## Sn4TeSe3 (Pm)
HSE06 results
calculated least direct gap: 1.20 eV
calculated band gap with spin-orbit coupling: 0.76 eV

## ScAg2O4 (I4_1/a), under biaxial strain of -1% in the (001) plane
PBEsol results
energy relative to the unstrained cell: 2.135 meV/atom
mean in-plane stress, positive in tension: -2.753 GPa

## Sr3PbSe4 (Pm-3m)
r2SCAN+rVV10 results
density: 5.43 g/cm³
energy above competing phases: -1 meV/atom
cohesive energy: 4.43 eV/atom

## A15 Cr3Pt, at 1.5 GPa
PBEsol results
volume: 12.2 Å³ per atom
lab value: Cr3Pt (Pm-3n) at ambient pressure: volume = 13.03 Å³/atom (diffraction)

## K3Ca2SnCl9 (P-3m1)
r2SCAN+rVV10 results
electrons per atom (filled shells, K 3p): 6.0
band centre from the valence band top (filled shells, K 3p): -13.34 eV
electrons per atom (filled shells, Sn 5s): 2.0
band centre from the valence band top (filled shells, Sn 5s): -4.06 eV
electrons per atom (filled shells, Sn 5p): 1.3
electrons per atom (filled shells, Cl 3p): 5.7

## CaLaMg (I4mm)
r²SCAN results
absorption of a small sphere in water (400 to 700 nm): 27 μm²/μm³
absorption of a small sphere in water (700 to 1350 nm): 5.3 μm²/μm³

## Sc6SiGeC2 (Fm-3m), under biaxial strain of +1.6% in the (001) plane
HSE03 results
lowest optical phonon at the zone centre (negative if imaginary): 78.93 cm⁻¹

## Hf2CdC (R-3m)
SCAN+rVV10 results
density of states within about 0.2 eV of the Fermi level: 0.398 states/eV per atom

## Bi4SeS5 (C2/m), electrons
HSE06 + spin-orbit coupling results
Seebeck coefficient at 300 K (doping 1e+18 per cm³): -398 μV/K
Seebeck coefficient at 300 K (doping 1e+19 per cm³): -205 μV/K
Seebeck coefficient at 300 K (doping 1e+20 per cm³): -72 μV/K

## KPu(SO4)2 (P-1)
r²SCAN results
energy above hull: 0.0 meV/atom
cohesive energy: 4.91 eV/atom
density: 5.00 g/cm³
formation energy with spin-orbit coupling: -2.169 eV/atom

## BaAg2SnS4 (I222)
r²SCAN results
strongest Raman line: 330 cm-1
strongest Raman line percent of area: 47
strongest Raman line efficiency: 3700 ×10⁻⁹ per cm per sr
total Raman efficiency: 8000 ×10⁻⁹ per cm per sr
mean electronic permittivity: 5.96

## LaRh6Si4 (P-6m2)
r²SCAN results
formation energy: -1.03 eV per atom

## Lu2Ti4O11 (C2/c), zirconium substituting for lutetium (ZrLu)
r2SCAN with HSE06 band edges results
remark: further charges may be stable
unpaired electrons (charge +1): 0.00
unpaired electrons (charge 0): 1

## La2Co5Ni5 (Pmmm)
r²SCAN results
formation energy: -0.06 eV per atom

## DyCd2 (P6/mmm)
r²SCAN results
states at the Fermi level per eV per atom of its element (Dy 5d): 1.35
states at the Fermi level per eV per atom of its element (Cd 4d): 0.016

## ZrSSe/PdS2 bilayer
HSE06 with r2SCAN's spin-orbit shift results
calculated lower sheet's gap: 2.21 eV
calculated upper sheet's gap: 1.38 eV